- amorphous Hf2Si2O5N2, La on Hf's site, mean over sites: DFT-r2SCAN (remark: the same calculation in HSE06 failed its lab check in oxides; a learned potential made the glass) E(-1/0) - E_VBM 0.39 eV
- InPd2Sn (Fm-3m, #225), (331) facet: DFT-r2SCAN E_vac − E_F 4.54 eV
- BaCu2MgP2 (P-3m1, #164): DFT (LDA) E_form -0.66 eV per atom
- BaHMgSb (P3m1, #156): r²SCAN+rVV10 m_e* 0.39 m0
- BiRbSe2 (R-3m, #166): r²SCAN shifted to the HSE06 gap + SOC ordinary index n_o at 589 nm (E ⊥ c) 3.89, refractive index n_c at 589 nm 3.24
- Gd3HgIn2Mg3 (P-62m, #189): DFT-r2SCAN density of states at the Fermi level 0.41 per eV per atom
- GeYZn (P63/mmc, #194), neutral Vac_Zn center, μ_Zn at the Zn-rich limit: DFT-r2SCAN energy of formation with atoms fixed at their unrelaxed positions 1.22 eV
- Ir2Mg2Sr (I4/mmm, #139), (100) facet, slab thickness = 13.1 Å: revTPSS E_vac − E_F 3.70 eV
- ScNi2In2 (P-3m1): DFT-r2SCAN volume per atom 17.6 A^3/atom
- PbTe2 (Pnnm, #58), (001) facet, slab thickness = 4.7 Å: DFT-r2SCAN surface energy γ 0.15 J/m2
- Rb2Se6UY2 (C2/m, #12): r²SCAN+rVV10 separation of the two highest valence bands in the VBM spin channel 0.02 eV
- orthorhombic germanium monosulfide, [010], [100] shear strain component = +3%: DFT-HSE06 calculated smallest valence-to-conduction band gap at the same k-point 1.746 eV; vs experimental value: unstrained GeS (Pnma): smallest direct gap 1.7 eV (single crystal, 20 K, photoreflectance)
- (LaxGd1−x)2O3 (x = 0.75) (P-3m1, #164), random solid solution: DFT-HSE06 calculated energy band gap 5.34 eV
- GeRuSiY (P21/m, #11): DFT-r2SCAN Ge-site V_zz -9.74 ×10²¹ V/m², asymmetry parameter η of the Ge EFG tensor 0.47, Ge quadrupolar coupling constant C_Q (absolute value) 46.2 MHz, highest Ge NQR frequency 7.56 MHz, Si-site V_zz -2.76 ×10²¹ V/m², asymmetry parameter η of the Si EFG tensor 0.58
- AuCu4Sb3Sr2 (P-4m2, #115): DFT-r2SCAN Cu 3d electron count per atom (filled states) 9.8, occupied Cu 3d band center relative to the Fermi level -3.13 eV, Au 5d electron count per atom (filled states) 9.8, occupied Au 5d band center relative to the Fermi level -4.79 eV, Sb 5s electron count per atom (filled states) 1.7, occupied Sb 5s band center relative to the Fermi level -9.86 eV
- HfZn3Zr (Cmcm, #63): DFT-r2SCAN shear modulus G 72.0 GPa, Young's modulus of elasticity 180 GPa, Poisson's coefficient ν 0.25, D_calc 8.85 g/cm³, K 118 GPa, universal anisotropic index 0.33